Simulation summary

Task: estimate the r²SCAN result for BaZnB2O5 (C2) (remark: signs depend on the cell's orientation).
Answer: piezoelectric matrix element e$_{14}$ (stress-charge form) -0.08 C/m2, piezoelectric matrix element e$_{16}$ (stress-charge form) 0.02 C/m2, piezoelectric matrix element e$_{21}$ (stress-charge form) -0.07 C/m2, piezoelectric matrix element e$_{22}$ (stress-charge form) -0.34 C/m2, piezoelectric matrix element e$_{23}$ (stress-charge form) -0.01 C/m2 and piezoelectric matrix element e$_{25}$ (stress-charge form) -0.12 C/m2

Q: What does r2SCAN+rVV10 give for amorphous Hf52Al32Zr16 oxide (remark: a learned potential made the glass)?
A: The κ$_{min}$ (Cahill-Pohl, 300 K) is 1.0 W/mK, the Cahill minimum lattice thermal conductivity κ$_{min}$ at high temperature is 1.2 W/mK, the longitudinal elastic wave speed is 5.35 km s⁻¹ and the shear wave velocity is 2.78 km s⁻¹.

Task: estimate the r²SCAN result for ZnCrIrO$_{6}$ (P4$_{2}$nm).
Answer: Cr quadrupolar coupling constant C$_{Q}$ (absolute value) 9.82 MHz and highest nuclear quadrupole resonance frequency of chromium 4.91 MHz

Task: estimate the r²SCAN result for Ti3TaGa2C2 (P3m1).
Answer: G-modulus 122 GPa, Young modulus 295 GPa, Poisson coefficient 0.20, D$_{calc}$ 7.39 g/cm³, hydrostatic bulk modulus 166 GPa and A$_{U}$ 0.05

Task: estimate the r²SCAN result for Zr$_{3}$Ta$_{2}$Ge$_{3}$ (P6$_{3}$/mcm).
Answer: maximum ρλ over the transport axes 32.6 ×10⁻¹⁶ Ω m²

Task: estimate the r2SCAN with HSE06 band edges result for the Si$_{Mg}$ defect in MgCdSi$_{2}$As$_{4}$ (I$\bar{4}$) (in the growth that favours it most).
Answer: defect formation energy of the +2 charge state for E$_{F}$ at the valence band edge -0.14 eV, defect formation energy of the +1 charge state for E$_{F}$ at the valence band edge 0.78 eV, defect formation energy of the 0 charge state for E$_{F}$ at the valence band edge 1.98 eV, defect formation energy of the -1 charge state for E$_{F}$ at the valence band edge 4.05 eV and defect formation energy of the -2 charge state for E$_{F}$ at the valence band edge 6.22 eV

Q: What does r²SCAN give for the Mössbauer signal from 99Ru nuclei in La$_{8}$RuAl$_{2}$ (C2/m)?
A: The Ru isomer shift δ (vs. Ru metal) is 0.14 mm/s, the Ru Mössbauer quadrupole coupling constant e²qQ is 0.82 mm/s, the electric field gradient (EFG) V$_{zz}$ at ruthenium nuclei is 10.6 ×10²¹ V/m² and the (V$_{xx}$ − V$_{yy}$)/V$_{zz}$ at the Ru site is 0.16.

Q: What does r²SCAN give for La2ScSnO (P4/mmm)?
A: The 5d orbital population per La atom (occupied states) is 2.2, the occupied La 5d band center relative to the Fermi level is -2.10 eV, the 4f orbital population per La atom (occupied states) is 0.2, the occupied La 4f band center relative to the Fermi level is -1.87 eV, the 3d orbital population per Sc atom (occupied states) is 1.6 and the occupied Sc 3d band center relative to the Fermi level is -1.77 eV.

Q: What does r2SCAN with HSE06 band edges give for the Ta$_{i}$ defect in B-tantalum pentoxide (in the growth that favours it most) (remark: further charges may be stable)?
A: The defect formation energy of the +5 charge state for E$_{F}$ at the valence band edge is -16.64 eV, the defect formation energy of the +4 charge state for E$_{F}$ at the valence band edge is -12.96 eV, the defect formation energy of the +3 charge state for E$_{F}$ at the valence band edge is -9.45 eV, the defect formation energy of the +2 charge state for E$_{F}$ at the valence band edge is -5.67 eV, the defect formation energy of the +1 charge state for E$_{F}$ at the valence band edge is -1.92 eV and the defect formation energy of the 0 charge state for E$_{F}$ at the valence band edge is 2.27 eV.

Q: What does r²SCAN give for SrMoON$_{2}$ (P2$_{1}$/c)?
A: The splitting of the top two valence bands is 0.01 eV.

Task: estimate the GGA-PBEsol result for AlV$_{4}$Mo$_{5}$ (P4/mmm).
Answer: density of states N(E) averaged over approximately E$_{F}$ ± 0.2 eV 1.004 states/eV per atom

Q: What does PBEsol + SOC give for Sn5Te6 (R-3m)?
A: The electron–phonon mass-enhancement parameter λ is 0.49, the Σλ_ν/λ for the three lowest phonon branches (ν = 1–3) is 20 %, the superconducting transition temperature is 0.47 K, the T$_{c}$ (anisotropic) is 0.48 K, the superconducting transition temperature from the McMillan formula is 0.57 K and the Tc (Allen-Dynes) is 0.58 K.

Task: estimate the r2SCAN+U+rVV10 shifted to the HSE06 gap result for KMnPuCl$_{6}$ (P$\bar{3}$1c).
Answer: E$_{onset}$ (direct absorption, α = 1/μm) 5.68 eV, calculated offset of the absorption onset above the band gap 2.07 eV, E$_{onset}$ (direct absorption, α = 10/μm) 6.27 eV, optical absorption coefficient for vertical transitions at a wavelength of 589 nm 0.00 per μm and ideal solar cell efficiency η (thickness L = 0.5 μm, direct absorption) 0.2 %

Task: estimate the r2SCAN+rVV10 result for C$_{14}$H$_{12}$BrNO$_{4}$ (C2).
Answer: mean C Bader volume 9.8 Å³, mean H Bader volume 5.4 Å³, mean O Bader volume 16.3 Å³, mean N Bader volume 12.1 Å³ and mean Br Bader volume 38.9 Å³

Q: What does r2SCAN+rVV10 give for InSiTe3 (P-31m) (at 600 K)?
A: The median mean free path of heat carriers is 19 nm, the median v$_{g}$ of heat-carrying phonons is 1.9 km s⁻¹ and the median lifetime of heat-carrying phonons is 8.8 ps.

Q: What does r²SCAN give for Ti$_{2}$Ni$_{2}$Cu (P4/mbm)?
A: The unscreened Drude plasma energy is 3.60 eV, the smallest principal value of unscreened ħω_p is 3.00 eV, the lowest-energy plasmon is 14.49 eV, the percentage of solar radiation absorbed by an opaque slab is 42 %, the luminous transmittance T$_{lum}$ for a 10 nm thin film is 18 % and the spectral extent of optical hyperbolicity is 0.00 eV.

Q: What does HSE give for MgAlIn$_{2}$ (I$\bar{4}$m2) (-1.5% biaxial strain in the (001) plane)?
A: The lowest optical phonon frequency at Γ (imaginary shown as negative) is 85.10 cm⁻¹.

Q: What does rMS-RPBEl give for Cs2Rb2AuI3 (Cmmm)?
A: The volume per atom is 61.3 Å^3/atom.

Task: estimate the r²SCAN result for dimanganese phosphide (Pnma).
Answer: electronic density of states at the Fermi level N(E$_{F}$) 0.25 per eV per atom

Task: estimate the r2SCAN+rVV10 result for La$_{8}$AsSe$_{4}$S$_{3}$ (R$\bar{3}$m).
Answer: electric field gradient (EFG) V$_{zz}$ at arsenic nuclei 0.33 ×10²¹ V/m², (V$_{xx}$ − V$_{yy}$)/V$_{zz}$ at the As site 0.00, As quadrupolar coupling constant C$_{Q}$ (absolute value) 2.45 MHz, highest nuclear quadrupole resonance frequency of arsenic 1.23 MHz, electric field gradient (EFG) V$_{zz}$ at sulfur nuclei -0.35 ×10²¹ V/m² and (V$_{xx}$ − V$_{yy}$)/V$_{zz}$ at the S site 0.82

Q: What does r2SCAN+rVV10 give for Na$_{2}$PaBr$_{6}$ (Pnnm)?
A: The volume per atom is 32.1 Å^3/atom.

Task: estimate the DD-PBE0+SOC result for AcHgO6I (P312) (-1.5% biaxial strain in the (0001) plane).
Answer: calculated lowest direct bandgap 4.104 eV

Task: estimate the r²SCAN result for ZrCo$_{3}$B$_{2}$ (R$\bar{3}$m).
Answer: calculated energy gap 0.00 eV

Q: What does r²SCAN give for InNbO4 (F-43m) (remark: without LO-TO splitting)?
A: The highest phonon wavenumber at q = 0 (without LO–TO splitting) is 988 cm⁻¹.
When InNbO4 (P2/c) is measured, the highest zone-centre phonon is 817 cm⁻¹ (powder, Raman spectroscopy).

Q: What does r²SCAN give for amorphous Zr-La-Ta-Cu (20 at.% La, 19 at.% Ta and 10 at.% Cu, balance Zr) (remark: a learned potential made the glass; the alloy has partly unmixed; not converged)?
A: The thermoelectric power (TEP) at 300 K is 0.1 μV K⁻¹.

Task: estimate the r²SCAN result for YNi$_{3}$Cu$_{2}$ (P6/mmm).
Answer: elastic stiffness constant C$_{11}$ 233 GPa, elastic stiffness constant C$_{12}$ 110 GPa, elastic stiffness constant C$_{13}$ 99.8 GPa, elastic stiffness constant C$_{33}$ 284 GPa and elastic stiffness constant C$_{44}$ 65.9 GPa

Task: estimate the r²SCAN result for YCoSn2 (P-1).
Answer: electronic density of states at the Fermi level N(E$_{F}$) 0.30 per eV per atom

Task: estimate the r²SCAN result for PdB$_{2}$O$_{4}$ (I$\bar{4}$2d).
Answer: m$_{e}$* 1.30 mₑ

Q: What does r2SCAN+rVV10 with HSE06 band edges give for a cubic FeNi$_{3}$(110) contact on cubic GeTe(110) (remark: this method failed a lab check: a barrier's change between two metals on one substrate)?
A: The electron Schottky barrier is 0.07 eV and the hole Schottky barrier is 0.21 eV.

Q: What does HSE give for a configurationally random alloy of W(S$_{0.625}$Se$_{0.375}$)$_{2}$ (P6$_{3}$/mmc)?
A: The energy gap E$_{g}$ (VBM → CB at K) is 1.70 eV.

Q: What does r²SCAN give for a (101)-oriented surface of ZrIr (Cmcm)?
A: The surface energy is 1.87 J/m².

Q: What does r2SCAN+rVV10 give for Pd(001) on HfO$_{2}$(100) (polar orthorhombic hafnia structure) (remark: this method failed a lab check: a work of adhesion's change between two substrates)?
A: The work of separation is 1.38 J/m², the work of adhesion (capped at twice the metal surface energy) is 1.38 J/m² and the wetting angle is 110 °.